Simulation summary

Ga2S2Te (I41md) by PBEsol -> mean linear thermal expansion coefficient at 300 K 9.396 10⁻⁶/K, mean Grüneisen parameter at 300 K 0.517, heat capacity at constant pressure at 300 K 114.55 J/(mol K), entropy at 298.15 K 171.15 J/(mol K)
chalcopyrite CuBSe2 by r2SCAN -> mean linear thermal expansion coefficient at 300 K 8.957 10⁻⁶/K, mean Grüneisen parameter at 300 K 1.255, heat capacity at constant pressure at 300 K 85.92 J/(mol K), entropy at 298.15 K 108.36 J/(mol K)
rock-salt NaF by LDA -> mean linear thermal expansion coefficient at 300 K 26.08 10⁻⁶/K, mean Grüneisen parameter at 300 K 1.523, heat capacity at constant pressure at 300 K 45.88 J/(mol K), entropy at 298.15 K 47.32 J/(mol K); vs lab value: linear thermal expansion coefficient 36 10⁻⁶/K (293 K), Grüneisen parameter 1.57 (298.15 K, thermodynamic), heat capacity 45.6 J/(mol K) (291 K), standard entropy 51.46 J/(mol K) (298.15 K)
rock-salt SnTe (Fm-3m) by PET-OMAD-S (machine-learned potential) -> mean linear thermal expansion coefficient at 300 K 16.92 10⁻⁶/K, mean Grüneisen parameter at 300 K 1.671, heat capacity at constant pressure at 300 K 50.46 J/(mol K), entropy at 298.15 K 100.42 J/(mol K); vs lab value: linear thermal expansion coefficient 18.6 10⁻⁶/K (313 to 673 K, high-temperature X-ray diffraction), heat capacity 12 cal/(mol K) (NaCl type, 300 K), standard entropy 98.7 J/(mol K) (298 K)
orthorhombic FeB4 by PET-OMAD-S (machine-learned potential) -> mean linear thermal expansion coefficient at 300 K 6.821 10⁻⁶/K, mean Grüneisen parameter at 300 K 1.444, heat capacity at constant pressure at 300 K 76.80 J/(mol K), entropy at 298.15 K 51.60 J/(mol K)
body-centered cubic Nb by PBEsol -> mean linear thermal expansion coefficient at 300 K 7.405 10⁻⁶/K, mean Grüneisen parameter at 300 K 1.711, heat capacity at constant pressure at 300 K 25.09 J/(mol K), entropy at 298.15 K 35.54 J/(mol K); vs lab value: linear thermal expansion coefficient 7.2 10⁻⁶/K, Grüneisen parameter 1.7, heat capacity 24.6 J/(mol K) (standard conditions), standard entropy 36.5 J/(mol K) (bcc, 298 K, marked uncertain)
HgTl (Pm-3m) by PBEsol -> mean linear thermal expansion coefficient at 300 K 36.58 10⁻⁶/K, heat capacity at constant pressure at 300 K 54.58 J/(mol K), entropy at 298.15 K 135.02 J/(mol K)
chalcopyrite MgSiP2 (I-42d) by PBEsol -> mean linear thermal expansion coefficient at 300 K 1.674 10⁻⁶/K, mean Grüneisen parameter at 300 K 0.222, heat capacity at constant pressure at 300 K 83.44 J/(mol K), entropy at 298.15 K 92.04 J/(mol K)
B2 RuAl (Pm-3m) by PBEsol -> mean linear thermal expansion coefficient at 300 K 7.841 10⁻⁶/K, mean Grüneisen parameter at 300 K 1.825, heat capacity at constant pressure at 300 K 45.86 J/(mol K), entropy at 298.15 K 50.84 J/(mol K)
galena (PbS) (Fm-3m) by PBEsol -> mean linear thermal expansion coefficient at 300 K 20.61 10⁻⁶/K, mean Grüneisen parameter at 300 K 2.351, heat capacity at constant pressure at 300 K 50.46 J/(mol K), entropy at 298.15 K 89.94 J/(mol K); vs lab value: linear thermal expansion coefficient 19 10⁻⁶/K (galena, 300 K), Grüneisen parameter 2 (NaCl type), heat capacity 49.6 J/(mol K) (galena, 273 K), standard entropy 91.2 J/(mol K) (298.15 K, evaluated compilation)
Ti4IrRh3Sb4 (P-43m) by r2SCAN -> mean linear thermal expansion coefficient at 300 K 6.939 10⁻⁶/K, mean Grüneisen parameter at 300 K 1.642, heat capacity at constant pressure at 300 K 281.4 J/(mol K), entropy at 298.15 K 365.3 J/(mol K)
TaNbNi6 (Cmmm) by r2SCAN -> mean linear thermal expansion coefficient at 300 K 8.642 10⁻⁶/K, mean Grüneisen parameter at 300 K 1.887, heat capacity at constant pressure at 300 K 190.48 J/(mol K), entropy at 298.15 K 234.24 J/(mol K)
periclase (MgO) by LDA -> mean linear thermal expansion coefficient at 300 K 9.965 10⁻⁶/K, mean Grüneisen parameter at 300 K 1.538, heat capacity at constant pressure at 300 K 37.00 J/(mol K), entropy at 298.15 K 26.26 J/(mol K); vs lab value: linear thermal expansion coefficient 13 10⁻⁶/K (mean up to 1000 C), Grüneisen parameter 1.52 (thermodynamic properties analysis), heat capacity 37.15 J/(mol K) (periclase, 298 K), standard entropy 27 J/(mol K) (cubic)
Mo3CP2 (R32) by PBEsol -> mean linear thermal expansion coefficient at 300 K 5.237 10⁻⁶/K, mean Grüneisen parameter at 300 K 1.561, heat capacity at constant pressure at 300 K 124.68 J/(mol K), entropy at 298.15 K 115.74 J/(mol K)
anatase TiO2 (I41/amd) by PET-OMAD-S (machine-learned potential) -> mean linear thermal expansion coefficient at 300 K 6.004 10⁻⁶/K, mean Grüneisen parameter at 300 K 1.183, heat capacity at constant pressure at 300 K 56.58 J/(mol K), entropy at 298.15 K 52.32 J/(mol K); vs lab value: linear thermal expansion coefficient 10.2 10⁻⁶/K (anatase, polycrystal), heat capacity 56.7 J/(mol K) (anatase, 298 K), standard entropy 49.92 J/(mol K) (anatase, 298 K); TiO2 (rutile, P42/mnm): Grüneisen parameter 1.72 (298 K, thermal, from Hill average bulk modulus, ultrasonic pulse)
TaS4 (P4/mcc) by r2SCAN -> mean linear thermal expansion coefficient at 300 K 10.55 10⁻⁶/K, mean Grüneisen parameter at 300 K 1.265, heat capacity at constant pressure at 300 K 112.60 J/(mol K), entropy at 298.15 K 126.90 J/(mol K)
BaSr (Pm-3m) by PBEsol -> mean linear thermal expansion coefficient at 300 K 21.78 10⁻⁶/K, mean Grüneisen parameter at 300 K 0.899, heat capacity at constant pressure at 300 K 52.40 J/(mol K), entropy at 298.15 K 117.68 J/(mol K)
Nb2TiMo (F-43m) by PBEsol -> mean linear thermal expansion coefficient at 300 K 7.676 10⁻⁶/K, mean Grüneisen parameter at 300 K 1.718, heat capacity at constant pressure at 300 K 99.56 J/(mol K), entropy at 298.15 K 136.28 J/(mol K)